Simulation summary

When Ca<sub>2</sub>ZnN<sub>2</sub> [I4/mmm] is calculated with LDA, the electron effective mass is 1.25 m_e. When fluorite-type SrCl<sub>2</sub> [Fm-3m] is calculated with r²SCAN, the magnetic moment is 0.00 μB/atom. When NaGe<sub>2</sub> [P-3m1] (in the SrGe<sub>2</sub> lattice) is calculated with LDA (remark: without LO-TO splitting), the highest zone-center phonon is 241 cm-1. When Ba<sub>2</sub>HfOF<sub>6</sub> [C2/c] is calculated with r²SCAN, the density is 6.41 g/cm³ and the cohesive energy is 5.86 eV/atom. When CaLu<sub>2</sub>Te<sub>4</sub> [R-3m] is calculated with PBE, the volume is 34.8 Å³/atom. We ran r²SCAN on tetragonal MnFeAs [P4/nmm] and found that its largest atomic moment is 3.95 μB and its size of the spin polarisation at Fermi level is 0.0 %. When MnFeAs (P4/nmm) is measured, the ordered moment is 3.6 μB (Cu2Sb type, for Mn, M(II) site, mainly Mn). We ran r²SCAN+rVV10 on Cs<sub>3</sub>CuAu<sub>2</sub>Sb<sub>2</sub> [C2/m] and found that its magnetic moment is 0.00 μB/atom. When CdGa<sub>2</sub>Te<sub>4</sub> [I-42m] is calculated with r²SCAN, of the electrons alone, at long wavelengths, the birefringence is 0.074 and the refractive index is 3.004. Experiment gives CdGa2Te4 (I-4) a refractive index of 3 (spectroscopic ellipsometry).